Calculated properties

Ca3Cu4Ga2 (C2/m, No. 12); r2SCAN meta-GGA; bare conduction-electron plasma energy Ep 4.00 eV; smallest principal value of unscreened ħω_p 2.26 eV; position of the lowest plasmon resonance 3.32 eV; transparency bandwidth above the plasmon resonance 0.00 eV; −ε1/ε2 at 633 nm 0.75; solar absorptivity of the opaque material 33 %
Pt3Zn (I4/mmm); HSE06 hybrid DFT; V/N 14.9 Å3/atom [lab value: Pt3Zn (Pm-3m): volume 14.75 Å³/atom (diffraction)]
ZnGa5Bi (P4/mmm); r2SCAN meta-GGA; ρλ product along the least favorable axis 9.68 ×10⁻¹⁶ Ω m²
RbCu3O2 (P-3m1, No. 164); r2SCAN meta-GGA; zz component of the Rb electric-field-gradient tensor in its principal axis system 0.81 ×10²¹ V/m²; Rb quadrupolar asymmetry parameter ηQ 0.00; Rb NQCC (absolute value) 2.63 MHz; Rb NQR frequency ν_NQR (highest line) 1.31 MHz; zz component of the Cu electric-field-gradient tensor in its principal axis system -7.13 ×10²¹ V/m²; Cu quadrupolar asymmetry parameter ηQ 0.10
Ga4AlAs5 (Imm2, No. 44); r2SCAN meta-GGA; computed VBM–CBM gap 1.25 eV [lab value: Al0.2Ga0.8As (alloy, F-43m): band gap 1.76 eV (film, low temperature, -400 mV bias, photocurrent onset)]
Bi3Se4 (R-3m, No. 166), at p = 2 GPa; r2SCAN+D3(BJ); V/N 27.6 Å3/atom [lab value: Bi3Se4 (R-3m) at ambient pressure: volume 29.67 Å³/atom (diffraction)]
K8SrTe6 (I-42m, No. 121); r2SCAN+rVV10; average QTAIM charge of K 0.77 e; average QTAIM charge of Sr 1.45 e; average QTAIM charge of Te -1.27 e
K2BaNpTe4 (P2/m, No. 10); r2SCAN+rVV10; average Bader volume of K 23.3 Å^3; average Bader volume of Ba 28.7 Å^3; average Bader volume of Np 23.3 Å^3; average Bader volume of Te 53.9 Å^3
NbRhGe (F-43m, No. 216); r2SCAN meta-GGA; specific heat at constant volume at 298 K 0.258 J/(g K)
RbLiHgTe2 (Pnma, No. 62), (012)-oriented surface; r2SCAN+rVV10; E_surf 0.37 J/m2
La3Pd5Si (Imma, No. 74); r2SCAN meta-GGA; bulk elastic modulus 91 GPa
Pd2Sn (P6_3/mmc, No. 194); r2SCAN meta-GGA; bare plasma frequency ωpl 6.39 eV; vF,rms 7.86 ×10⁵ m/s; ρ·λ 10.0 ×10⁻¹⁶ Ω m²; minimum plasma frequency 5.25 eV; maximum Drude plasma frequency 6.89 eV; resistivity × MFP along the best axis 8.92 ×10⁻¹⁶ Ω m²
In2O(PO4) (P-1, No. 2), Cl-on-O substitution (Cl_O), 2i site at (0.26, 0.99, 0.04), under the growth conditions most favorable for the defect; r2SCAN with HSE06 band edges (remark: further charges may be stable); defect formation enthalpy with the Fermi energy at midgap 0.95 eV
CsCl-type NdCd (100)/hexagonal cobalt (10-10); r2SCAN+rVV10; work per unit area to separate the interface into two free surfaces 3.38 J/m2; shortest nearest-neighbour distance across the interface 2.78 Å; contact potential difference -1.92 eV
In5GaAl2N4Sb4 (Pm, No. 6); DFT-LDA (remark: doubtful: it includes the strain energy of another functional's geometry); formation energy from the elements -0.06 eV/atom
copper germanide (Pm-3m, No. 221), +2.25% [001]/[110] shear strain; r2SCAN meta-GGA; computed VBM–CBM gap 0.00 eV
FeAl2Se4 (I-4, No. 82); r2SCAN meta-GGA; zz component of the Fe electric-field-gradient tensor in its principal axis system -15.5 ×10²¹ V/m²; Fe quadrupolar asymmetry parameter ηQ 0.04; zz component of the Se electric-field-gradient tensor in its principal axis system -14.4 ×10²¹ V/m²; Se quadrupolar asymmetry parameter ηQ 0.56
TaCo3In2 (P4/mmm, No. 123); r2SCAN meta-GGA; N(EF) including spin-orbit coupling 0.33 per eV per atom
MgBeSe2 (I-42d, No. 122); r2SCAN meta-GGA; hole effective mass mh* in the (001) plane 0.92 mₑ; hole mass parallel to the c-axis 0.82 mₑ
cotunnite-type barium bromide chloride, (101)-oriented surface, Br termination above Ba; r2SCAN+rVV10; E_surf 0.40 J/m2
LiMnP3O9 (P212121); HSE06 hybrid DFT; clamped-ion dielectric permittivity ε(∞) 2.60; RI 1.61; birefringence Δn 0.011; below-bandgap Fresnel reflectance 0.055; electronic polarizability 13.4 Å³ per formula unit
Sr3Pt4As4 (Immm, No. 71); r2SCAN meta-GGA; N(EF) including spin-orbit coupling 0.31 per eV per atom
LaAl (Cmcm, No. 63); vdW-DF3-opt1; density of states within about 0.4 eV of the Fermi energy 0.709 states/eV per atom
SbO(PO4) (C2/c), at 300 K; r2SCAN meta-GGA; frequency below which phonons contribute 50% of κL 76 cm-1; frequency below which phonons contribute 90% of κL 216 cm-1
Li2SiS3 (Cc, No. 9); DFT (PBEsol) (remark: doubtful); hole conductivity effective mass (directional harmonic mean) 1.962 mₑ
Y4Cu2ZnAl (R-3m, No. 166); r2SCAN meta-GGA; dip position in the reflection spectrum 420 nm; minimum reflectance of the dip 41 %
VAl10 (Fd-3m, No. 227), (100)-oriented surface, a half-occupied layer of Al termination above 2 Al; r2SCAN meta-GGA; E_vac − EF 4.26 eV
ScCrAl5 (P4/mmm, No. 123); r2SCAN meta-GGA; N(EF) 0.37 per eV per atom
Rh3PtSi2 (Pmc2_1, No. 26); r2SCAN meta-GGA; Rh 4d partial density of states at the Fermi level per eV per Rh atom 0.81; Pt 5d partial density of states at the Fermi level per eV per Pt atom 0.43; Si 3p partial density of states at the Fermi level per eV per Si atom 0.22
Hf4InC3 (P6_3/mmc, No. 194); r2SCAN meta-GGA; bare conduction-electron plasma energy Ep 3.32 eV; smallest principal value of unscreened ħω_p 1.72 eV; position of the lowest plasmon resonance 16.53 eV; solar absorptivity of the opaque material 49 %; visible transmittance T_vis at a film thickness of 10 nm 26 %; width of the hyperbolic region 0.00 eV
Sr3Al2As4 (C2/c, No. 15), C-on-As substitution (C_As), Wyckoff site 8f, x = 0.16, y = 0.08, z = 0.57; HSE06 hybrid DFT (remark: further charges may be stable); (0/-1) charge transition level above the VBM 0.18 eV; (0/-1) charge transition level below the CBM 1.60 eV
trigonal gallium arsenate (0001)/hexagonal tungsten disulfide (0001); r2SCAN+rVV10; work per unit area to separate the interface into two free surfaces 0.30 J/m2; shortest nearest-neighbour distance across the interface 2.81 Å